Computed values

Task: estimate the HSE06 hybrid DFT result for Bi5Nb3O15 (Pnc2).
Answer: calculated energy band gap 2.6 eV

Q: What does HSE06 hybrid DFT give for Ta3SeBr4Cl3 (P3m1, #156)?
A: The calculated energy band gap is 1.6 eV.

Task: estimate the r2SCAN meta-GGA result for Lu2ThS3 (P-3m1, #164).
Answer: calculated energy band gap 0.0 eV

Task: estimate the G0W0 with spin-orbit coupling result for NaBiS2 (R-3m).
Answer: calculated energy band gap 1.7 eV
Experimentally, NaBiS2 (alloy, Fm-3m) has a band gap of 1.4 eV (nanostructure, optical absorption).